Task: estimate the DFT-HSE06 result for TlCdMoF6 [No. 163].
Answer: max. abs. magnetic moment per Mo atom (within atomic spheres) 1.76 Bohr magnetons

Task: estimate the DFT-HSE06 result for LiCaCeCl6 [No. 163].
Answer: max. abs. magnetic moment per Ce atom (within atomic spheres) 0.98 Bohr magnetons

Q: What does DFT-HSE06 give for BaCe2CuSe5 [No. 140] (remark: HSE06 closes the semilocal gap, though in our runs on magnetic salts it nearly always widened so narrow a gap, so its electrons may have settled in another state)?
A: The max. abs. magnetic moment per Ce atom (within atomic spheres) is 0.94 Bohr magnetons.

Q: What does DFT-HSE06 give for SrCa7Mn6Ti2O20 [P1]?
A: The max. abs. magnetic moment per Mn atom (within atomic spheres) is 3.91 Bohr magnetons.

Q: What does DFT-HSE06 give for Na3Ce3GeS8 [No. 166]?
A: The max. abs. magnetic moment per Ce atom (within atomic spheres) is 0.76 Bohr magnetons.

Q: What does DFT-HSE06 give for FeGaCl6 [No. 8]?
A: The max. abs. magnetic moment per Fe atom (within atomic spheres) is 3.89 Bohr magnetons and the max. abs. magnetic moment per Cl atom (within atomic spheres) is 0.20 Bohr magnetons.

Task: estimate the DFT-HSE06 result for Fr4OsO4 [No. 87].
Answer: max. abs. magnetic moment per Os atom (within atomic spheres) 0.86 Bohr magnetons and max. abs. magnetic moment per O atom (within atomic spheres) 0.13 Bohr magnetons

Q: What does DFT-HSE06 give for SrCu(CO3)2 [No. 2]?
A: The max. abs. magnetic moment per Cu atom (within atomic spheres) is 0.77 Bohr magnetons.

Task: estimate the DFT-HSE06 result for manganese tungstate (MnWO4) [No. 14].
Answer: max. abs. magnetic moment per Mn atom (within atomic spheres) 4.17 Bohr magnetons
Experiment gives MnWO4 (wolframite, monoclinic P2/c) an ordered moment of 4.5 μB (for Mn, 9 K, neutron diffraction).

Q: What does DFT-HSE06 give for CuZn2TeO6 [No. 14]?
A: The max. abs. magnetic moment per Cu atom (within atomic spheres) is 0.74 Bohr magnetons.

Task: estimate the DFT-HSE06 result for Ba2CuSi2O7 [C2/c].
Answer: max. abs. magnetic moment per Cu atom (within atomic spheres) 0.77 Bohr magnetons

Q: What does DFT-HSE06 give for SrIrVO6 [C2]?
A: The max. abs. magnetic moment per Ir atom (within atomic spheres) is 0.79 Bohr magnetons and the max. abs. magnetic moment per O atom (within atomic spheres) is 0.32 Bohr magnetons.

Q: What does DFT-HSE06 give for AgRhF6 [No. 14]?
A: The max. abs. magnetic moment per Rh atom (within atomic spheres) is 0.64 Bohr magnetons, the max. abs. magnetic moment per Ag atom (within atomic spheres) is 0.62 Bohr magnetons and the max. abs. magnetic moment per F atom (within atomic spheres) is 0.11 Bohr magnetons.

Task: estimate the DFT-HSE06 result for RbPt(PO4)2 [P-3].
Answer: max. abs. magnetic moment per Pt atom (within atomic spheres) 0.29 Bohr magnetons

Q: What does DFT-HSE06 give for RaMn2O4 [No. 11]?
A: The max. abs. magnetic moment per Mn atom (within atomic spheres) is 3.34 Bohr magnetons.

Task: estimate the DFT-HSE06 result for Sr2FeSnO6 [No. 225].
Answer: max. abs. magnetic moment per Fe atom (within atomic spheres) 3.60 Bohr magnetons

Q: What does DFT-HSE06 give for Cs3AgCd2F9 [No. 164]?
A: The max. abs. magnetic moment per Ag atom (within atomic spheres) is 0.64 Bohr magnetons.

Task: estimate the DFT-HSE06 result for Tl2Mn2Br7 [No. 2].
Answer: max. abs. magnetic moment per Mn atom (within atomic spheres) 4.45 Bohr magnetons, max. abs. magnetic moment per Tl atom (within atomic spheres) 0.20 Bohr magnetons and max. abs. magnetic moment per Br atom (within atomic spheres) 0.14 Bohr magnetons

Task: estimate the DFT-HSE06 result for Li2Fe2O(PO4)2F [No. 1].
Answer: max. abs. magnetic moment per Fe atom (within atomic spheres) 3.93 Bohr magnetons

Task: estimate the DFT-HSE06 result for CsBa2VCl8 [No. 10].
Answer: max. abs. magnetic moment per V atom (within atomic spheres) 1.74 Bohr magnetons

Q: What does DFT-HSE06 give for potassium oxopentachloromolybdate(V) (K2MoOCl5) [No. 107]?
A: The max. abs. magnetic moment per Mo atom (within atomic spheres) is 0.40 Bohr magnetons.

Q: What does DFT-HSE06 give for WTeS [No. 216]?
A: The max. abs. magnetic moment per W atom (within atomic spheres) is 0.26 Bohr magnetons.

Q: What does DFT-HSE06 give for PbCuMn2Cl8 [No. 65]?
A: The max. abs. magnetic moment per Mn atom (within atomic spheres) is 4.47 Bohr magnetons and the max. abs. magnetic moment per Cu atom (within atomic spheres) is 0.66 Bohr magnetons.

Q: What does DFT-HSE06 give for Cs2Cu3ZrF12 [No. 11]?
A: The max. abs. magnetic moment per Cu atom (within atomic spheres) is 0.83 Bohr magnetons.